Simulation summary

Mn<sub>2</sub>RhBe<sub>3</sub> [P6<sub>3</sub>/mmc] by DFT (r2SCAN) → site magnetic moment (max.) 3.60 Bohr magnetons, saturation magnetisation μ_0M_s 0.00 T, abs((N_↑ − N_↓)/(N_↑ + N_↓)) at E<sub>F</sub> 0.0 %, magnetic energy difference ΔE = E<sub>other</sub> − E<sub>FM</sub> (lowest-energy other order) -234 meV per magnetic atom
Ba<sub>3</sub>W<sub>2</sub>Mo<sub>2</sub>O<sub>12</sub> [P-4m2] by r2SCAN+U → site magnetic moment (max.) 1.64 Bohr magnetons, saturation magnetisation μ_0M_s 0.00 T, magnetic energy difference ΔE = E<sub>other</sub> − E<sub>FM</sub> (lowest-energy other order) -80.4 meV per magnetic atom
KBaFe<sub>2</sub>O<sub>4</sub> [I-4] by DFT (r2SCAN) → site magnetic moment (max.) 3.55 Bohr magnetons, saturation magnetisation μ_0M_s 0.10 T, magnetic energy difference ΔE = E<sub>other</sub> − E<sub>FM</sub> (lowest-energy other order) -257 meV per magnetic atom
Yb<sub>2</sub>LuO<sub>2</sub>(BO<sub>3</sub>) [P2/m] by DFT (r2SCAN) → site magnetic moment (max.) 0.13 Bohr magnetons, saturation magnetisation μ_0M_s 0.01 T, magnetic energy difference ΔE = E<sub>other</sub> − E<sub>FM</sub> (lowest-energy other order) 4 meV per magnetic atom
MnVO4 [P21/c] by r2SCAN+U → site magnetic moment (max.) 2.75 Bohr magnetons, saturation magnetisation μ_0M_s 0.81 T, abs((N_↑ − N_↓)/(N_↑ + N_↓)) at E<sub>F</sub> 100 %, magnetic energy difference ΔE = E<sub>other</sub> − E<sub>FM</sub> (lowest-energy other order) 16 meV per magnetic atom
Mn3Ni2Sb2 [P-4m2] by DFT (r2SCAN) → site magnetic moment (max.) 3.92 Bohr magnetons, saturation magnetisation μ_0M_s 0.52 T, abs((N_↑ − N_↓)/(N_↑ + N_↓)) at E<sub>F</sub> 61 %, magnetic energy difference ΔE = E<sub>other</sub> − E<sub>FM</sub> (lowest-energy other order) -188 meV per magnetic atom
PaUIr2 [F-43m] by DFT (r2SCAN) → site magnetic moment (max.) 1.01 Bohr magnetons, saturation magnetisation μ_0M_s 0.16 T, abs((N_↑ − N_↓)/(N_↑ + N_↓)) at E<sub>F</sub> 82 %, magnetic energy difference ΔE = E<sub>other</sub> − E<sub>FM</sub> (lowest-energy other order) 20 meV per magnetic atom
Na2MoTcO6 [I4/m] by DFT (r2SCAN) → site magnetic moment (max.) 1.19 Bohr magnetons, saturation magnetisation μ_0M_s 0.00 T, abs((N_↑ − N_↓)/(N_↑ + N_↓)) at E<sub>F</sub> 0.0 %, magnetic energy difference ΔE = E<sub>other</sub> − E<sub>FM</sub> (lowest-energy other order) -198 meV per magnetic atom
Ba<sub>3</sub>CrS<sub>5</sub> [P6<sub>3</sub>/mcm] by DFT (r2SCAN) → site magnetic moment (max.) 2.72 Bohr magnetons, saturation magnetisation μ_0M_s 0.01 T, abs((N_↑ − N_↓)/(N_↑ + N_↓)) at E<sub>F</sub> 3 %, magnetic energy difference ΔE = E<sub>other</sub> − E<sub>FM</sub> (lowest-energy other order) -49.3 meV per magnetic atom; vs measured: Ba3CrS5 (hexagonal, dimerized face-sharing CrS6 chains, P-62c): ordered moment 1.03 μB (for Cr, 4 K, neutron powder diffraction)
Mn4Rh5Ge [R-3m] by r2SCAN+rVV10 → site magnetic moment (max.) 3.90 Bohr magnetons, saturation magnetisation μ_0M_s 0.00 T, abs((N_↑ − N_↓)/(N_↑ + N_↓)) at E<sub>F</sub> 0.0 %, magnetic energy difference ΔE = E<sub>other</sub> − E<sub>FM</sub> (lowest-energy other order) -14 meV per magnetic atom
MoTcO<sub>4</sub>Cl<sub>2</sub> [P2<sub>1</sub>/m] by r2SCAN+rVV10 → site magnetic moment (max.) 1.54 Bohr magnetons, saturation magnetisation μ_0M_s 0.00 T, magnetic energy difference ΔE = E<sub>other</sub> − E<sub>FM</sub> (lowest-energy other order) -55 meV per magnetic atom
CsCoFeO4 [R3] by r2SCAN+U → site magnetic moment (max.) 3.51 Bohr magnetons, saturation magnetisation μ_0M_s 0.00 T, magnetic energy difference ΔE = E<sub>other</sub> − E<sub>FM</sub> (lowest-energy other order) -607 meV per magnetic atom